{"compound": "trigonal BiYBr6", "space_group": "P312, trigonal", "method": "DFT (r2SCAN)", "net spin moment [μB per atom]": 0.0}
{"compound": "rock-salt SrS", "space_group": "Fm-3m", "system": "+3.6% uniaxial strain along [111], other dimensions held", "experiment": "unstrained SrS (Fm-3m): band gap = 4.1 eV", "method": "HSE06@PBE", "calculated VBM–CBM gap [eV]": 3.5}
{"compound": "orthorhombic B2NP", "space_group": "Amm2, orthorhombic", "system": "uniaxial [100] strain of -1.5%", "method": "GFN1-xTB (tight binding)", "calculated minimum direct band gap [eV]": 1.361}
{"compound": "monoclinic CdCuBS3", "space_group": "C2, monoclinic", "method": "HSEsol", "net spin moment [μB per atom]": 0.0}